Simulation summary

Calculations on rhombohedral BaTiO3 (R3m) with DFT (r2SCAN) yield a formation energy of -3.41 eV per atom. As measured, BaTiO3 (P4mm) has a formation enthalpy of -1659.8 kJ/mol (298 K). Calculations on TaV4Mo3 (#123) with hybrid DFT (HSE06) (remark: doubtful: it includes the strain energy of another functional's geometry) yield a formation energy of -0.09 eV per atom. Calculations on Eu2H3Br (#164) with DFT (r2SCAN) yield a formation energy of -1.12 eV per atom. Calculations on V2Co3Rh3 (Pmmm) with DFT (r2SCAN) yield a formation energy of -0.23 eV per atom. With PET-OMat (a learned potential that was trained on PBE), at its own relaxed structure and not DFT's, we obtain for monoclinic B2S3 (P21/c) a formation energy of -0.42 eV per atom. Experimentally, it has a formation enthalpy of -60.4 kcal/mol, or -0.524 eV/atom (298.15 K, crystalline). With DFT (PBEsol), we obtain for BaMg2Pt (#63) a formation energy of -0.56 eV per atom. Calculations on Ag2AsSe3 (P21/c) with r²SCAN+rVV10 yield a formation energy of -0.06 eV per atom. With r²SCAN+D3(BJ)-ATM+SOC, we obtain for InGa2BAs4 (Cm) a formation energy of -0.18 eV per atom. With MACE-MPA-0 (machine-learned potential), we obtain for ZrCu4ZnAl2 (#123) a formation energy of -0.23 eV per atom. With DFT (r2SCAN), we obtain for CaYZrSb3 (#44) a formation energy of -1.09 eV per atom. With r²SCAN+rVV10, we obtain for Ni3Ag3Au2In16 (#23) (remark: doubtful: it includes the strain energy of another functional's geometry) a formation energy of -0.09 eV per atom. Calculations on dicesium chromate (Cs2CrO4) (#62) with revTPSS yield a formation energy of -2.00 eV per atom. In experiments on it, the formation enthalpy is -341.45 kcal/mol (298.15 K, solution calorimetry). With r²SCAN+rVV10, we obtain for half-Heusler HoPtSb a formation energy of -1.37 eV per atom. Calculations on RhAl2 (#227) with DFT (r2SCAN) yield a formation energy of -0.85 eV per atom. With vdW-DF2, we obtain for V2TiMoS8 (#25) a formation energy of -1.03 eV per atom. Calculations on SmInS2 (#166) with hybrid DFT (HSE06) yield a formation energy of -1.54 eV per atom. With r²SCAN+rVV10, we obtain for MgB2N2 (#166) a formation energy of -0.75 eV per atom. With DFT (r2SCAN), we obtain for Ag4Cu5 (#139) a formation energy of 0.05 eV per atom. With DFT (r2SCAN), we obtain for Nb2Ge (#140) a formation energy of -0.43 eV per atom. With DFT (r2SCAN), we obtain for Mg2Cu4Al3 (#64) a formation energy of -0.17 eV per atom. Calculations on Ba2Ag4Zn3Sn (#115) with DFT (r2SCAN) yield a formation energy of -0.24 eV per atom. With SCAN, we obtain for tetragonal scheelite BiVO4 (I41/a) (remark: doubtful: it includes the strain energy of another functional's geometry) a formation energy of -2.11 eV per atom. Calculations on Zr3Cu5 (#123) with DFT (r2SCAN) yield a formation energy of -0.12 eV per atom. With DFT (r2SCAN), we obtain for BaAgRhF6 (#149) a formation energy of -2.46 eV per atom. With LAK, we obtain for Mo5Ag3 (#12) (remark: doubtful: it includes the strain energy of another functional's geometry) a formation energy of 0.65 eV per atom. Calculations on vanadium trifluoride (VF3) (#12) with HSE06+D3(BJ) (remark: doubtful: it includes the strain energy of another functional's geometry) yield a formation energy of -3.16 eV per atom. In experiments on VF3 (R-3c), the formation enthalpy is -1263 kJ/mol, or -3.272 eV/atom (quoted experimental enthalpy). With revPBE+D3, we obtain for barringerite (diiron phosphide) a formation energy of -0.61 eV per atom. In experiments on it, the formation enthalpy is -161 kJ/mol (298 K). With r²SCAN+U, we obtain for Fe2TiO5 (Pc) a formation energy of -2.24 eV per atom. Experimentally, Fe2TiO5 (pseudobrookite, Cmcm) has a formation enthalpy of -1753.5 kJ/mol (298 K). Calculations on Ba4TeSe3 (R-3m) with r²SCAN+D3(BJ)-ATM+SOC yield a formation energy of -2.33 eV per atom. With DFT (r2SCAN), we obtain for Mg3Ir (Pnma) a formation energy of -0.33 eV per atom. With SOGGA, we obtain for Mg2Hg4Se5S (Cm) a formation energy of -0.50 eV per atom. Calculations on C2F6Br5SeTa (Cmc21) with r²SCAN+rVV10 (remark: doubtful: it includes the strain energy of another functional's geometry) yield a formation energy of -1.38 eV per atom.